Simulation summary

With PET-MAD-S 1.6 (machine-learned potential), we obtain for ZrTa7C4 (space group P3m1, No. 156) a ΔH_f of -0.7 eV atom⁻¹. Calculations on TiTaCSe2 (space group P3m1, No. 156) with DFT-LDA yield a ΔH_f of -1.0 eV atom⁻¹. With r2SCAN+rVV10, we obtain for Mn3VSe8 (space group R-3m) a ΔH_f of -0.7 eV atom⁻¹. With r2SCAN meta-GGA, we obtain for Zr3Sn2 (space group P4/mbm, No. 127) a ΔH_f of -0.6 eV atom⁻¹. With r2SCAN+rVV10, we obtain for Ga2BiP (space group P-4m2, No. 115) a ΔH_f of -0.1 eV atom⁻¹. With AM05, we obtain for CrRh6Ru (space group P4/mmm) (remark: doubtful: it includes the strain energy of another functional's geometry) a ΔH_f of 0.0 eV atom⁻¹. With r2SCAN meta-GGA, we obtain for CaMnSbH (space group P4/nmm, No. 129) (remark: not the ground state; doubtful: it includes the strain energy of another functional's geometry) a ΔH_f of -0.5 eV atom⁻¹. Calculations on SiSeF8 (space group P-3, No. 147) with r2SCAN+rVV10 yield a ΔH_f of -2.6 eV atom⁻¹. Calculations on LiYbAg2P2 (space group P-3m1, No. 164) with r2SCAN meta-GGA (remark: doubtful) yield a ΔH_f of -0.7 eV atom⁻¹. As measured, Mo2C (hexagonal, P63/mmc) has a formation enthalpy of -11 kcal/mol. Calculations on Mo2C (space group P-3m1, No. 164) with HSE06 hybrid DFT (remark: doubtful: it includes the strain energy of another functional's geometry) yield a ΔH_f of -0.1 eV atom⁻¹. With mBEEF, we obtain for SrSiF6 (space group R-3) a ΔH_f of -3.7 eV atom⁻¹. Calculations on CsCaAs (space group P4/nmm) with BEEF-vdW yield a ΔH_f of -0.9 eV atom⁻¹. With r2SCAN meta-GGA, we obtain for ordered CaHf0.5Zr0.5S3 (space group P2_1/c, No. 14) a ΔH_f of -2.0 eV atom⁻¹. With LAK, we obtain for Rb5NaO2Te (space group P4/mmm, No. 123) (remark: doubtful: it includes the strain energy of another functional's geometry) a ΔH_f of -1.2 eV atom⁻¹. With r2SCAN meta-GGA, we obtain for CrRh2Pt (space group I-4m2, No. 119) a ΔH_f of -0.2 eV atom⁻¹. With TM, we obtain for Ba2BiSb2 (space group Immm, No. 71) (remark: doubtful: it includes the strain energy of another functional's geometry) a ΔH_f of -0.9 eV atom⁻¹. Calculations on Co2PdTa4S12 (space group C2/m) with r2SCAN+rVV10 yield a ΔH_f of -1.0 eV atom⁻¹. With r2SCAN meta-GGA, we obtain for Y3PtSn2 (space group Pnma, No. 62) a ΔH_f of -1.0 eV atom⁻¹. Calculations on NaAuSe2 (space group P2_1/c, No. 14) with HSE06 hybrid DFT yield a ΔH_f of -0.6 eV atom⁻¹. As measured, ZnGeP2 (I-42d) has a formation enthalpy of -96.7 kJ/mol. With r2SCAN meta-GGA, we obtain for ZnGeP2 (space group P-4m2) a ΔH_f of -0.3 eV atom⁻¹. Calculations on CdRhF6 (space group P-31c, No. 163) with DFT (PBEsol) yield a ΔH_f of -1.8 eV atom⁻¹. As measured, TbTe (Fm-3m) has a formation enthalpy of -340 kJ/mol (powder, 298 K, EMF of concentration cells). With r2SCAN+rVV10, we obtain for TbTe (space group Fm-3m) a ΔH_f of -1.6 eV atom⁻¹. With r2SCAN+rVV10, we obtain for C12H16Cl2CuN4O8 (space group P-1) a ΔH_f of -0.1 eV atom⁻¹. Calculations on C11H14BrNO3S (space group P-1, No. 2) with r2SCAN+rVV10 yield a ΔH_f of -0.2 eV atom⁻¹.